HgGa₄Sb₄Te (R3m, #160), fluorine dopant on a tellurium site (F_Te), at the chemical potential limit most favorable to the defect
functional: r2SCAN+rVV10 with HSE06 band edges
ΔEf(q = +1) with the Fermi energy at the VBM: 0.86 eV
ΔEf(q = -1) with the Fermi energy at the VBM: 1.19 eV

chalcopyrite CdGeP₂
functional: PBEsol, with the gap widened to HSE06's
high-frequency dielectric constant with the band gap corrected to the HSE06 value: 10.2
static dielectric constant with the band gap corrected to the HSE06 value: 12.6

GeSi₆₄ (P4̄3m, #215)
functional: DFT-r2SCAN
bulk modulus: 95 GPa

amorphous W₅₆Zr₅N₃₉
functional: DFT-r2SCAN
remark: a learned potential made the glass
ρKG(300 K): 280 μΩ cm

TiCrB₄ (P6/mmm, #191)
functional: DFT-r2SCAN
bulk modulus: 247 GPa

cubic KNbO₃, uniaxially strained by +2% along [001]
functional: PET-OMAD-S (machine-learned potential)
volume: 12.9 Å3/atom
experiment: unstrained KNbO3 (P4mm): volume = 12.98 Å³/atom (diffraction)

Ba₂ZrSnO₆ (P4/mmm, #123)
functional: SevenNet-l3i5 (machine-learned potential)
volume: 15.0 Å3/atom

Ca₂SnF₈ (C2/m, #12)
functional: HSE06+BSE
Eb (lowest direct exciton): 1.656 eV
optical gap (lowest bright exciton): 5.561 eV
real part of the complex refractive index at 589 nm with excitonic effects: 1.533

interface between Nb (110) and TiC (001)
functional: r2SCAN+rVV10
W_sep: 3.83 J/m²
work of adhesion Wad (at most 2γ_metal): 3.83 J/m²
angle of contact: 57 deg
film–substrate separation: 1.52 Å

wolframite-type InTaO₄, temp. 300 K
functional: DFT-r2SCAN
third-order force as a percentage of the second-order force for classical thermal displacements: 14
percent 4-phonon contribution to τ⁻¹ of heat-carrying phonons: 4
percentage contribution of tunneling to thermal conductivity: 3

pyrite-type RhTe₂, (100) face
functional: DFT-PBEsol
E_vac − EF: 4.55 eV

ScPdSb (P63mc)
functional: DFT-r2SCAN
Vzz(Sc): 1.04 ×10²¹ V/m²
scandium electric field gradient (EFG) asymmetry parameter: 0.00
abs(CQ) for Sc: 5.52 MHz
position of the highest-frequency peak in the scandium NQR spectrum: 1.18 MHz
Vzz(Pd): -1.64 ×10²¹ V/m²
palladium electric field gradient (EFG) asymmetry parameter: 0.00

TiWC2 (R3m), interstitial H
functional: DFT-r2SCAN
change in total magnetic moment of the cell on adding one H atom: 0.00 μB

Pa-3 RuSe2(100) on P4/nmm NdOCl(001)
functional: r2SCAN+rVV10
W_sep: 0.94 J/m²
shortest nearest-neighbor distance across the interface: 2.60 Å
interfacial dipole: 0.20 eV

Pd(111) on TiO2(101) (rutile structure)
functional: r2SCAN+rVV10
remark: this method failed a lab check: a work of adhesion's change between two substrates
W_sep: 1.21 J/m²
work of adhesion Wad (at most 2γ_metal): 1.21 J/m²
angle of contact: 111 deg

MnRhAs6 (C2/m)
functional: DFT-r2SCAN
average partial charge on manganese by Bader partitioning: 0.80 e
average partial charge on rhodium by Bader partitioning: -0.12 e
average partial charge on arsenic by Bader partitioning: -0.11 e

Sc₂Pd₉Pt (P4/mmm, #123)
functional: DFT-r2SCAN
minimum Pd–Pd interatomic distance: 2.78 Å
Pd–Pt nearest-neighbor distance: 2.78 Å
Sc–Pd nearest-neighbor distance: 2.78 Å

Tl₂CuVCl₆ (P3̄m1, #164)
functional: r2SCAN+U+rVV10
mh* (ab plane): 10 m_0
effective mass of holes in the c direction: 16 m_0

amorphous Sn61In39 oxide
functional: r2SCAN+rVV10
remark: a learned potential made the glass
k_min(300 K) in the Cahill-Pohl model: 0.94 W/(m·K)
Cahill–Pohl κ_min in the high-temperature limit: 1.1 W/(m·K)
vL: 5.14 km/s
vT: 2.61 km/s

ErPtGe₂ (Immm, #71)
functional: DFT-r2SCAN
interband ε2 at 3 eV: 15
interband ε2 at 5 eV: 10

Si2(CN2)N2 (Aea2), Sn on C's site
functional: r2SCAN with HSE06 band edges
remark: further charges may be stable
PL band width W(300 K) for electron capture by the 0 state: 0.77 eV

P6/mmm YB2(10-11) on R-3 TiNb3O6(11-20)
functional: r2SCAN+rVV10
remark: this method failed a lab check: work of separation
W_sep: 1.52 J/m²

TiNbMoAl (P4mm, #99)
functional: DFT-r2SCAN
ρλ product along the least favorable axis: 26.8 ×10⁻¹⁶ Ω m²

Pd(AsF6)2 (P-1)
functional: r2SCAN+rVV10
mean Pd on-site force constant: 207 N/m
mean As on-site force constant: 808 N/m
mean F on-site force constant: 193 N/m